According to r2SCAN meta-GGA, In4GaSn [No. 12] has a resistivity times mean free path along worst axis of 17.4 ×10⁻¹⁶ Ω m². At the HSE06 hybrid DFT level, C6H6CdINO3 [No. 2] shows a calculated band gap of 4.27 eV. At the r2SCAN+D4 level, Ba3Er2P4S16 [No. 60] shows a lattice constant a of 19.112 Å, a lattice constant b of 10.247 Å and a lattice constant c of 12.583 Å. As measured, Ba3Er2P4S16 (Pbcn) has a = 19.078, b = 10.241, c = 12.568 Å (293 K, diffraction, on the paper's own axes). At the SevenNet-l3i5 (machine-learned potential) level, PdZn3N [Pm-3m] shows a shear modulus (Hill average) of 35.26 GPa, a Young's modulus (Hill average) of 98.17 GPa, an elastic constant C11 of 215.4 GPa, an elastic constant C12 of 120.0 GPa, an elastic constant C44 of 28.76 GPa and a Poisson's ratio (Hill average) of 0.392. According to r2SCAN meta-GGA, Gd3ScO6 [R-3] has a rms displacement at 298 K (Gd, c) of 0.068 Å, a rms displacement at 298 K (Gd, perpendicular to c) of 0.062 Å, a rms displacement at 298 K (Sc, c) of 0.069 Å, a rms displacement at 298 K (Sc, perpendicular to c) of 0.066 Å, a rms displacement at 298 K (O, c) of 0.083 Å and a rms displacement at 298 K (O, perpendicular to c) of 0.076 Å. According to r2SCAN meta-GGA, SrAg6P2 [No. 123] has a plasma frequency of 4.16 eV, a rms Fermi velocity of 6.22 ×10⁵ m/s, a resistivity times mean free path of 18.7 ×10⁻¹⁶ Ω m², a lowest plasma frequency of 3.68 eV, a highest plasma frequency of 4.98 eV and a resistivity times mean free path along best axis of 13.5 ×10⁻¹⁶ Ω m². According to r2SCAN meta-GGA, In8Sn3 [C2/m] has a reflectance (450 nm) of 87 %, a reflectance (550 nm) of 86 %, a reflectance (633 nm) of 85 % and a reflectance (650 nm) of 85 %. At the r2SCAN meta-GGA level, monoclinic AlNbO4 shows a mean electronic relative permittivity of 3.899 and a long-wavelength refractive index (mean over directions) of 1.975. At the r2SCAN+rVV10 level, Ba2BiAlTe5 [No. 36] shows a bulk modulus of 33 GPa. According to r2SCAN+rVV10, KCl(100) (Fm-3m) covered by Ti2AlN(0001) (P63/mmc), lattice match 2 has a shortest distance across of 2.54 Å and an interface dipole of 3.12 eV. At the r2SCAN meta-GGA level, the (110) surface of CdIn2GeN4 [Pmn21] shows a surface ionization energy of 5.26 eV. At the r2SCAN+rVV10 level, PaS2I [No. 59] shows a band centre from the valence band top (filled shells, I 5p) of -1.41 eV. According to r2SCAN meta-GGA, Na5Ni5Al8O24 [Amm2] (remark: the magnetic order is undecided) has a largest atomic moment of 1.98 μB, a magnetisation of 0.08 T, a size of the spin polarisation at Fermi level of 95 % and a lead of parallel spins over the best other order of 0.0 meV per magnetic atom. According to PET-OMat-S (machine-learned potential), Co2GaGe [No. 225] (+2.25% uniaxial deformation along [111]) has a volume of 12.3 Å³ per atom. According to HSE06+D3, 9R-BaRuO3 (remark: in its own antiferromagnetic order) has a net magnetic moment of 0.00 μB per atom. As measured, BaRuO3 (3C cubic perovskite, Pm-3m) has a saturation moment per atom of 0.16 μB. At the r2SCAN+D3(BJ)-ATM level, Ca2ZnO2Br2 [No. 12] shows a static dielectric constant of 12.8.